Calculated properties

Task: estimate the r2SCAN+U result for CoWO3F2 (Cmcm).
Answer: isochoric heat capacity C_V at T = 50 K 25.9 J/(mol K), isochoric heat capacity C_V at T = 100 K 65.1 J/(mol K), isochoric heat capacity C_V at T = 200 K 114.1 J/(mol K), isochoric heat capacity C_V at T = 298 K 136.5 J/(mol K), isochoric heat capacity C_V at T = 600 K 161.0 J/(mol K) and isochoric heat capacity C_V at T = 1000 K 169.4 J/(mol K)

Task: estimate the r2SCAN meta-GGA result for Sr3SiO5 (P4/ncc).
Answer: isochoric heat capacity C_V at T = 50 K 38.7 J/(mol K), isochoric heat capacity C_V at T = 100 K 92.7 J/(mol K), isochoric heat capacity C_V at T = 200 K 148.5 J/(mol K), isochoric heat capacity C_V at T = 298 K 175.5 J/(mol K), isochoric heat capacity C_V at T = 600 K 207.0 J/(mol K) and isochoric heat capacity C_V at T = 1000 K 217.8 J/(mol K)

Q: What does r2SCAN meta-GGA give for BaPdSn3 (I4mm)?
A: The isochoric heat capacity C_V at T = 50 K is 65.5 J/(mol K), the isochoric heat capacity C_V at T = 100 K is 102.5 J/(mol K), the isochoric heat capacity C_V at T = 200 K is 118.5 J/(mol K), the isochoric heat capacity C_V at T = 298 K is 122.0 J/(mol K), the isochoric heat capacity C_V at T = 600 K is 124.0 J/(mol K) and the isochoric heat capacity C_V at T = 1000 K is 124.5 J/(mol K).

Q: What does r2SCAN meta-GGA give for La3NiAlS7 (P6_3)?
A: The isochoric heat capacity C_V at T = 50 K is 73 J/(mol K), the isochoric heat capacity C_V at T = 100 K is 167 J/(mol K), the isochoric heat capacity C_V at T = 200 K is 247 J/(mol K), the isochoric heat capacity C_V at T = 298 K is 272 J/(mol K), the isochoric heat capacity C_V at T = 600 K is 292 J/(mol K) and the isochoric heat capacity C_V at T = 1000 K is 296 J/(mol K).

Task: estimate the r2SCAN+rVV10 result for Ba5CaTe6 (C2/m).
Answer: isochoric heat capacity C_V at T = 50 K 182 J/(mol K), isochoric heat capacity C_V at T = 100 K 260 J/(mol K), isochoric heat capacity C_V at T = 200 K 289 J/(mol K), isochoric heat capacity C_V at T = 298 K 294 J/(mol K), isochoric heat capacity C_V at T = 600 K 298 J/(mol K) and isochoric heat capacity C_V at T = 1000 K 299 J/(mol K)

Task: estimate the r2SCAN meta-GGA result for Ca3IrO6 (R-3).
Answer: isochoric heat capacity C_V at T = 50 K 23 J/(mol K), isochoric heat capacity C_V at T = 100 K 76 J/(mol K), isochoric heat capacity C_V at T = 200 K 156 J/(mol K), isochoric heat capacity C_V at T = 298 K 195 J/(mol K), isochoric heat capacity C_V at T = 600 K 233 J/(mol K) and isochoric heat capacity C_V at T = 1000 K 243 J/(mol K)

Task: estimate the r2SCAN meta-GGA result for K2Hf2O5 (Pnna).
Answer: isochoric heat capacity C_V at T = 50 K 42.3 J/(mol K), isochoric heat capacity C_V at T = 100 K 92.7 J/(mol K), isochoric heat capacity C_V at T = 200 K 154.8 J/(mol K), isochoric heat capacity C_V at T = 298 K 183.6 J/(mol K), isochoric heat capacity C_V at T = 600 K 212.4 J/(mol K) and isochoric heat capacity C_V at T = 1000 K 219.6 J/(mol K)

Task: estimate the r2SCAN meta-GGA result for SrCF (C2/m).
Answer: isochoric heat capacity C_V at T = 50 K 13.8 J/(mol K), isochoric heat capacity C_V at T = 100 K 36.9 J/(mol K), isochoric heat capacity C_V at T = 200 K 58.2 J/(mol K), isochoric heat capacity C_V at T = 298 K 64.5 J/(mol K), isochoric heat capacity C_V at T = 600 K 69.9 J/(mol K) and isochoric heat capacity C_V at T = 1000 K 72.3 J/(mol K)

Task: estimate the r2SCAN meta-GGA result for Cu3TaTeS3 (R3m).
Answer: isochoric heat capacity C_V at T = 50 K 60.0 J/(mol K), isochoric heat capacity C_V at T = 100 K 119.2 J/(mol K), isochoric heat capacity C_V at T = 200 K 168.0 J/(mol K), isochoric heat capacity C_V at T = 298 K 183.2 J/(mol K), isochoric heat capacity C_V at T = 600 K 195.2 J/(mol K) and isochoric heat capacity C_V at T = 1000 K 197.6 J/(mol K)

Measurements on Zn (P63/mmc) find a heat capacity of 25.4 J/(mol K) (at STP).
Task: estimate the r2SCAN meta-GGA result for hcp Zn.
Answer: isochoric heat capacity C_V at T = 50 K 10.7 J/(mol K), isochoric heat capacity C_V at T = 100 K 18.9 J/(mol K), isochoric heat capacity C_V at T = 200 K 23.1 J/(mol K), isochoric heat capacity C_V at T = 298 K 24.1 J/(mol K), isochoric heat capacity C_V at T = 600 K 24.7 J/(mol K) and isochoric heat capacity C_V at T = 1000 K 24.9 J/(mol K)

Task: estimate the r2SCAN meta-GGA result for KNOF2 (Pnma).
Answer: isochoric heat capacity C_V at T = 50 K 33.5 J/(mol K), isochoric heat capacity C_V at T = 100 K 66.5 J/(mol K), isochoric heat capacity C_V at T = 200 K 94.5 J/(mol K), isochoric heat capacity C_V at T = 298 K 105.0 J/(mol K), isochoric heat capacity C_V at T = 600 K 114.5 J/(mol K) and isochoric heat capacity C_V at T = 1000 K 119.5 J/(mol K)

Q: What does r2SCAN+rVV10 give for C4H8CuF2N2O2 (P2_1/c)?
A: The isochoric heat capacity C_V at T = 50 K is 49 J/(mol K), the isochoric heat capacity C_V at T = 100 K is 101 J/(mol K), the isochoric heat capacity C_V at T = 200 K is 162 J/(mol K), the isochoric heat capacity C_V at T = 298 K is 209 J/(mol K), the isochoric heat capacity C_V at T = 600 K is 312 J/(mol K) and the isochoric heat capacity C_V at T = 1000 K is 378 J/(mol K).

Q: What does r2SCAN meta-GGA give for LaYO3 (P2_1/m)?
A: The isochoric heat capacity C_V at T = 50 K is 19.0 J/(mol K), the isochoric heat capacity C_V at T = 100 K is 48.0 J/(mol K), the isochoric heat capacity C_V at T = 200 K is 86.0 J/(mol K), the isochoric heat capacity C_V at T = 298 K is 103.0 J/(mol K), the isochoric heat capacity C_V at T = 600 K is 118.5 J/(mol K) and the isochoric heat capacity C_V at T = 1000 K is 122.5 J/(mol K).

Q: What does r2SCAN+U give for Zn2FeRh3O8 (R-3m)?
A: The isochoric heat capacity C_V at T = 50 K is 29 J/(mol K), the isochoric heat capacity C_V at T = 100 K is 92 J/(mol K), the isochoric heat capacity C_V at T = 200 K is 199 J/(mol K), the isochoric heat capacity C_V at T = 298 K is 260 J/(mol K), the isochoric heat capacity C_V at T = 600 K is 322 J/(mol K) and the isochoric heat capacity C_V at T = 1000 K is 339 J/(mol K).

Q: What does r2SCAN+rVV10 give for Ba12FeSi3S20 (Pm)?
A: The isochoric heat capacity C_V at T = 50 K is 306 J/(mol K), the isochoric heat capacity C_V at T = 100 K is 565 J/(mol K), the isochoric heat capacity C_V at T = 200 K is 752 J/(mol K), the isochoric heat capacity C_V at T = 298 K is 821 J/(mol K), the isochoric heat capacity C_V at T = 600 K is 875 J/(mol K) and the isochoric heat capacity C_V at T = 1000 K is 889 J/(mol K).

Task: estimate the r2SCAN+rVV10 result for ordered PtSe0.5S1.5 (C2/m).
Answer: isochoric heat capacity C_V at T = 50 K 13.2 J/(mol K), isochoric heat capacity C_V at T = 100 K 34.5 J/(mol K), isochoric heat capacity C_V at T = 200 K 58.8 J/(mol K), isochoric heat capacity C_V at T = 298 K 66.6 J/(mol K), isochoric heat capacity C_V at T = 600 K 72.6 J/(mol K) and isochoric heat capacity C_V at T = 1000 K 74.1 J/(mol K)

Task: estimate the r2SCAN meta-GGA result for ScIrO4 (P2_1/c).
Answer: isochoric heat capacity C_V at T = 50 K 12.6 J/(mol K), isochoric heat capacity C_V at T = 100 K 39.0 J/(mol K), isochoric heat capacity C_V at T = 200 K 85.2 J/(mol K), isochoric heat capacity C_V at T = 298 K 111.6 J/(mol K), isochoric heat capacity C_V at T = 600 K 138.0 J/(mol K) and isochoric heat capacity C_V at T = 1000 K 145.2 J/(mol K)

Q: What does r2SCAN meta-GGA give for BaMg2V2O8 (I4_1/acd)?
A: The isochoric heat capacity C_V at T = 50 K is 31 J/(mol K), the isochoric heat capacity C_V at T = 100 K is 95 J/(mol K), the isochoric heat capacity C_V at T = 200 K is 190 J/(mol K), the isochoric heat capacity C_V at T = 298 K is 238 J/(mol K), the isochoric heat capacity C_V at T = 600 K is 295 J/(mol K) and the isochoric heat capacity C_V at T = 1000 K is 313 J/(mol K).

Task: estimate the r2SCAN meta-GGA result for CoNb3S6 (P6322).
Answer: isochoric heat capacity C_V at T = 50 K 31 J/(mol K), isochoric heat capacity C_V at T = 100 K 99 J/(mol K), isochoric heat capacity C_V at T = 200 K 185 J/(mol K), isochoric heat capacity C_V at T = 298 K 217 J/(mol K), isochoric heat capacity C_V at T = 600 K 241 J/(mol K) and isochoric heat capacity C_V at T = 1000 K 246 J/(mol K)

Task: estimate the r2SCAN+U result for Bi12FeO20 (I222).
Answer: isochoric heat capacity C_V at T = 50 K 221 J/(mol K), isochoric heat capacity C_V at T = 100 K 396 J/(mol K), isochoric heat capacity C_V at T = 200 K 597 J/(mol K), isochoric heat capacity C_V at T = 298 K 693 J/(mol K), isochoric heat capacity C_V at T = 600 K 785 J/(mol K) and isochoric heat capacity C_V at T = 1000 K 808 J/(mol K)

Task: estimate the r2SCAN meta-GGA result for BiMgVO5 (P2_1/c).
Answer: isochoric heat capacity C_V at T = 50 K 27.2 J/(mol K), isochoric heat capacity C_V at T = 100 K 66.4 J/(mol K), isochoric heat capacity C_V at T = 200 K 121.6 J/(mol K), isochoric heat capacity C_V at T = 298 K 150.4 J/(mol K), isochoric heat capacity C_V at T = 600 K 183.2 J/(mol K) and isochoric heat capacity C_V at T = 1000 K 192.8 J/(mol K)

Q: What does r2SCAN meta-GGA give for Ni2NbAl (Fm-3m)?
A: The isochoric heat capacity C_V at T = 50 K is 30.0 J/(mol K), the isochoric heat capacity C_V at T = 100 K is 60.8 J/(mol K), the isochoric heat capacity C_V at T = 200 K is 85.6 J/(mol K), the isochoric heat capacity C_V at T = 298 K is 92.8 J/(mol K), the isochoric heat capacity C_V at T = 600 K is 98.0 J/(mol K) and the isochoric heat capacity C_V at T = 1000 K is 99.2 J/(mol K).

Task: estimate the r2SCAN+rVV10 result for SiAsTe3 (R-3).
Answer: isochoric heat capacity C_V at T = 50 K 58.5 J/(mol K), isochoric heat capacity C_V at T = 100 K 90.0 J/(mol K), isochoric heat capacity C_V at T = 200 K 110.5 J/(mol K), isochoric heat capacity C_V at T = 298 K 117.5 J/(mol K), isochoric heat capacity C_V at T = 600 K 122.5 J/(mol K) and isochoric heat capacity C_V at T = 1000 K 124.0 J/(mol K)

Q: What does r2SCAN+U give for Zn2Ni3O8 (P63mc)?
A: The isochoric heat capacity C_V at T = 50 K is 21 J/(mol K), the isochoric heat capacity C_V at T = 100 K is 72 J/(mol K), the isochoric heat capacity C_V at T = 200 K is 166 J/(mol K), the isochoric heat capacity C_V at T = 298 K is 228 J/(mol K), the isochoric heat capacity C_V at T = 600 K is 294 J/(mol K) and the isochoric heat capacity C_V at T = 1000 K is 313 J/(mol K).

Task: estimate the r2SCAN meta-GGA result for Sc2O2Se (P6_3/mmc).
Answer: isochoric heat capacity C_V at T = 50 K 12.0 J/(mol K), isochoric heat capacity C_V at T = 100 K 42.5 J/(mol K), isochoric heat capacity C_V at T = 200 K 84.0 J/(mol K), isochoric heat capacity C_V at T = 298 K 102.5 J/(mol K), isochoric heat capacity C_V at T = 600 K 118.5 J/(mol K) and isochoric heat capacity C_V at T = 1000 K 122.5 J/(mol K)

As measured, PbMoO4 (I41/a) has a heat capacity of 119.7 J/(mol K) (298.15 K, evaluated compilation).
Q: What does r2SCAN meta-GGA give for wulfenite (PbMoO4)?
A: The isochoric heat capacity C_V at T = 50 K is 37.8 J/(mol K), the isochoric heat capacity C_V at T = 100 K is 67.8 J/(mol K), the isochoric heat capacity C_V at T = 200 K is 100.2 J/(mol K), the isochoric heat capacity C_V at T = 298 K is 117.0 J/(mol K), the isochoric heat capacity C_V at T = 600 K is 138.0 J/(mol K) and the isochoric heat capacity C_V at T = 1000 K is 145.2 J/(mol K).

Task: estimate the r2SCAN meta-GGA result for BaAuSn3 (I4mm).
Answer: isochoric heat capacity C_V at T = 50 K 73.5 J/(mol K), isochoric heat capacity C_V at T = 100 K 106.5 J/(mol K), isochoric heat capacity C_V at T = 200 K 119.5 J/(mol K), isochoric heat capacity C_V at T = 298 K 122.5 J/(mol K), isochoric heat capacity C_V at T = 600 K 124.0 J/(mol K) and isochoric heat capacity C_V at T = 1000 K 124.5 J/(mol K)

Q: What does r2SCAN+rVV10 give for rock-salt CaPo?
A: The isochoric heat capacity C_V at T = 50 K is 25.2 J/(mol K), the isochoric heat capacity C_V at T = 100 K is 39.8 J/(mol K), the isochoric heat capacity C_V at T = 200 K is 47.0 J/(mol K), the isochoric heat capacity C_V at T = 298 K is 48.6 J/(mol K), the isochoric heat capacity C_V at T = 600 K is 49.6 J/(mol K) and the isochoric heat capacity C_V at T = 1000 K is 49.8 J/(mol K).

Q: What does r2SCAN+rVV10 give for VCl5 (P-1)?
A: The isochoric heat capacity C_V at T = 50 K is 45.0 J/(mol K), the isochoric heat capacity C_V at T = 100 K is 85.8 J/(mol K), the isochoric heat capacity C_V at T = 200 K is 123.0 J/(mol K), the isochoric heat capacity C_V at T = 298 K is 136.2 J/(mol K), the isochoric heat capacity C_V at T = 600 K is 145.8 J/(mol K) and the isochoric heat capacity C_V at T = 1000 K is 148.2 J/(mol K).

Q: What does r2SCAN meta-GGA give for RbGaH2 (Pnma)?
A: The isochoric heat capacity C_V at T = 50 K is 28.0 J/(mol K), the isochoric heat capacity C_V at T = 100 K is 42.0 J/(mol K), the isochoric heat capacity C_V at T = 200 K is 56.0 J/(mol K), the isochoric heat capacity C_V at T = 298 K is 66.0 J/(mol K), the isochoric heat capacity C_V at T = 600 K is 83.2 J/(mol K) and the isochoric heat capacity C_V at T = 1000 K is 92.0 J/(mol K).

Q: What does r2SCAN meta-GGA give for PdP2 (Pa-3)?
A: The isochoric heat capacity C_V at T = 50 K is 6.9 J/(mol K), the isochoric heat capacity C_V at T = 100 K is 26.1 J/(mol K), the isochoric heat capacity C_V at T = 200 K is 52.5 J/(mol K), the isochoric heat capacity C_V at T = 298 K is 63.0 J/(mol K), the isochoric heat capacity C_V at T = 600 K is 71.7 J/(mol K) and the isochoric heat capacity C_V at T = 1000 K is 73.5 J/(mol K).

Q: What does r2SCAN+rVV10 give for BaSr2CaTe4 (P2/m)?
A: The isochoric heat capacity C_V at T = 50 K is 108.8 J/(mol K), the isochoric heat capacity C_V at T = 100 K is 167.2 J/(mol K), the isochoric heat capacity C_V at T = 200 K is 190.4 J/(mol K), the isochoric heat capacity C_V at T = 298 K is 195.2 J/(mol K), the isochoric heat capacity C_V at T = 600 K is 198.4 J/(mol K) and the isochoric heat capacity C_V at T = 1000 K is 199.2 J/(mol K).